Computed values

potassium pentachloronitrosylruthenate (#62) / r²SCAN / band-gap shift per unit pressure: -41.9 meV/GPa / theoretical hydrostatic deformation potential of the gap (dE_g/dlnV): 0.62 eV / theoretical change in the smallest direct energy gap per unit volumetric strain: 0.59 eV / bulk modulus (K): 14.9 GPa
CaRh₂In₅ (#71) / r²SCAN / bare conduction-electron plasma energy E_p: 4.31 eV / lowest of the three principal unscreened plasma energies: 3.77 eV / lowest plasmon frequency: 12.19 eV / Q_LSP (−ε′/ε″) at 633 nm: 0.40 / percentage of solar radiation absorbed by an opaque slab: 38 % / visible light transmittance of a 10 nm film: 29 %
La₃Ir₂Zn₄ (#12) / r²SCAN / minimum Zn–Zn interatomic distance: 2.52 angstrom / Ir–Zn nearest-neighbor distance: 2.58 angstrom / La–Ir nearest-neighbor distance: 3.05 angstrom
Ca₂Ga₂Se₂S₃ (#164), at 300 kelvin / r2SCAN+rVV10 / median group speed of heat-carrying modes in the direction of poorest heat conduction: 0.98 km s⁻¹ / median τ_ph (heat carriers, lowest-κ direction): 46 ps
LaY₂NC₂ (#164), +1% biaxial strain parallel to (0001) / HSE06 / theoretical band gap: 0.00 eV
CaMgGe (#189) / HSE06 + SOC / a-axis Seebeck coefficient α_a (undoped, T = 300 K): -242 uV/K / a-axis Seebeck coefficient α_a (undoped, T = 600 K): -72 uV/K / a-axis Seebeck coefficient α_a (undoped, T = 900 K): -54 uV/K / intrinsic Seebeck coefficient along the c axis at 300 K: -129 uV/K / intrinsic Seebeck coefficient along the c axis at 600 K: -141 uV/K / intrinsic Seebeck coefficient along the c axis at 900 K: -146 uV/K
diindium trioxide (#62) / r²SCAN / V/N: 11.9 Å³ per atom; vs lab value: In2O3 (R-3c): volume 12.61 Å³/atom (diffraction)
CaZnGa4O8 (F-43m) / PBE0 (remark: doubtful: it includes the strain energy of another functional's geometry) / energy of mixing ΔE_mix (reference states: ZnGa₂O₄ and CaGa₂O₄, both in space group Fd3̄m): 15.58 meV atom⁻¹
ErNiP (P63/mmc) / r²SCAN / temperature coefficient of resistance (TCR) at 300 K: 0.38 % per K / volume resistivity at 77 K: 4.0 uOhm cm / 8 nm wire resistivity at 300 K along the best of three axes: 42 uOhm cm / current-weighted carrier mean free path ℓ (300 K): 6.6 nm / Drude momentum relaxation time at 300 K: 13 fs / electronic heat conductivity λ_e at 300 K by the Wiedemann–Franz–Lorenz law: 26 W/m·K
AgAm2Cl8 (C2/m) / r2SCAN+rVV10 / magnetic moment: 1.00 μB per atom
(100)-oriented RbNaSe surface (#129), film thickness 12.0 Å / HSE06 / surface IP: 4.26 eV
K₄YNp₃O₁₂ (#229) / r²SCAN / ΔE_hull: 8 meV atom⁻¹ / atomization energy per atom: 5.72 eV atom⁻¹ / crystallographic density D_x: 6.15 g/cc / formation enthalpy with spin-orbit coupling: -3.027 eV atom⁻¹
digallium trisulfide (#8) / LMBJ / conduction-band effective mass: 0.48 mₑ
β-barium aluminum pentafluoride, yttrium replacing barium, 4e site (0.28, 0.23, 0.02) / r2SCAN with HSE06 band edges / ZPL position for hole capture by a center of charge 0: 8.59 eV / Franck-Condon shift d_FC for capture of a hole by a center of charge 0: 1.77 eV / mean energy of the phonons coupled to hole capture by a centre of charge 0: 50 meV / classical hole capture barrier (q = 0): 6.54 eV / E_em (radiative h⁺ capture, initial charge 0): 6.81 eV / photoluminescence linewidth at 300 K for recombination of a valence-band hole with the defect in charge state 0: 0.81 eV
LaY₂Al₉ (#166) / r²SCAN / R(450 nm): 63 % / R(550 nm): 62 % / R(633 nm): 66 % / R(650 nm): 66 %
ScInTeO₆ (#149) / r²SCAN / band-gap shift per unit pressure: 38.2 meV/GPa / theoretical hydrostatic deformation potential of the gap (dE_g/dlnV): -6.07 eV / theoretical change in the smallest direct energy gap per unit volumetric strain: -5.13 eV / bulk modulus (K): 159 GPa
Sr₂ZnCoO₂S₂ (#156) / r²SCAN / V/N: 18.8 Å³ per atom
TiMnAl (#38) / r²SCAN / incompressibility: 97 GPa
Sr2Au5Sb3 (Ibam) / r2SCAN+rVV10 / V_zz at the Sr nucleus: 1.49 ×10²¹ V/m² / Sr quadrupolar asymmetry parameter η_Q: 0.59 / modulus of the strontium nuclear quadrupole coupling e²Qq/h: 11.0 MHz / highest-frequency Sr NQR line: 1.78 MHz
RbZn2(BO3)Cl2 (R32) / r²SCAN / in-plane electron effective mass m*_ab: 0.50 mₑ / conduction-band effective mass along c: 0.53 mₑ
NbN₂F₄ (#2) / HSE06+D3(BJ) / ΔE_f: -2.02 eV atom⁻¹
Cs₂LiAs (#63) / r2SCAN + SOC / SOC-induced valence-band spin splitting: 0.00 meV / valence-band linear Rashba/Dresselhaus spin-splitting coefficient: 0.00 eV Å / magnitude of the conduction-band spin splitting: 0.00 meV / spin-splitting strength α in the conduction band: 0.00 eV Å
Cs₃Na₆SbAs₂O₁₂ (#23) / PBEsol / conduction-band effective mass: 0.49 mₑ
Fe₅Co₂ (#139) / r²SCAN / Fe 3d projected DOS at the Fermi level (states/eV per Fe atom): 0.32 / Co 3d projected DOS at the Fermi level (states/eV per Co atom): 0.13